First-principles data

At the SCAN+rVV10 level, trigonal TiNbMo4 (space group P-3m1, #164) shows a volume of 15.8 Å³/atom.
At the HSE06+D3 level, Sn4GeS4Se6 (space group P3m1) shows a volume of 24.6 Å³/atom.
According to HSE06 hybrid DFT, tetragonal BeIn2GeN4 (space group I-42m, #121) has a volume of 12.1 Å³/atom.
According to r2SCAN meta-GGA, tetragonal SrPd2As2 (space group I4/mmm, #139) has a volume of 19.9 Å³/atom.
According to r2SCAN meta-GGA, hexagonal TmAgSn (space group P63mc, #186) has a volume of 23.0 Å³/atom.
At the r2SCAN meta-GGA level, orthorhombic Al2Se2S (space group Imm2, #44) shows a volume of 24.4 Å³/atom.
As measured, SiO2 (P3221) has a volume of 12.56 Å³/atom (298 K, diffraction). According to r2SCAN meta-GGA, monoclinic silica (SiO2) (space group C2, #5) has a volume of 15.1 Å³/atom.
At the r2SCAN meta-GGA level, Pd15Cu4Ag (space group P4/mmm) shows a volume of 14.4 Å³/atom.
At the DFT (PBEsol) level, WNbCN (space group P4/mmm) shows a volume of 10.4 Å³/atom.
According to r2SCAN meta-GGA, monoclinic MnIr5 (space group C2/m, #12) has a volume of 14.0 Å³/atom.
At the r2SCAN+U level, monoclinic Ti2V2O7 (space group C2/m, #12) shows a volume of 12.1 Å³/atom.
According to r2SCAN+rVV10, stannite silver zinc tin sulfide has a volume of 22.6 Å³/atom.